Calculated properties

We ran r2SCAN+rVV10 on S3SnZr (space group Pnma, #62) and found that its mean atomic volume is 24.0 A^3/atom. As measured, it has a volume of 23.63 Å³/atom (295 K, diffraction).
When a random substitutional alloy of Nb3Te0.25Pb0.75 (space group Pm-3n, #223) is calculated with DFT-r2SCAN, the mean atomic volume is 18.9 A^3/atom.
We ran DFT-r2SCAN on AuNiPSr (space group P4/nmm, #129) and found that its mean atomic volume is 20.0 A^3/atom.
When Be4CaCu2La2 (space group Cmmm, #65) is calculated with DFT-r2SCAN, the mean atomic volume is 19.4 A^3/atom.
We ran MACE-MPA-0+D3(BJ) (machine-learned potential) on CClF3 (space group Cmc21, #36) (at 1 GPa) (remark: doubtful: it relaxed to a cell whose proportions differ from the given one's by over 8%) and found that its mean atomic volume is 15.3 A^3/atom.
We ran DFT (LDA) on CaTe3 (space group Aea2, #41) and found that its mean atomic volume is 30.6 A^3/atom.
We ran SevenNet-l3i5 (machine-learned potential) on Ga4ScTa2 (space group I4/mmm, #139) (-0.75% biaxial strain in the (001) plane) and found that its mean atomic volume is 17.7 A^3/atom.
When GaO6Sc2Ti (space group P-31c, #163) is calculated with r2SCAN+U, the mean atomic volume is 12.8 A^3/atom.
When LaTiSn (space group P4/nmm) is calculated with DFT-r2SCAN, the mean atomic volume is 27.3 A^3/atom.
When baddeleyite (O2Zr) is calculated with r2SCAN, at 300 K with vibrations, the mean atomic volume is 11.9 A^3/atom. In the lab, it shows a volume of 11.74 Å³/atom (diffraction).
When Ni5Pd (space group C2/m, #12) (no spin) is calculated with DFT-PBEsol, the mean atomic volume is 11.1 A^3/atom.
We ran DFT-r2SCAN on Cs2CuF6Na (space group Fm-3m, #225) and found that its mean atomic volume is 16.2 A^3/atom.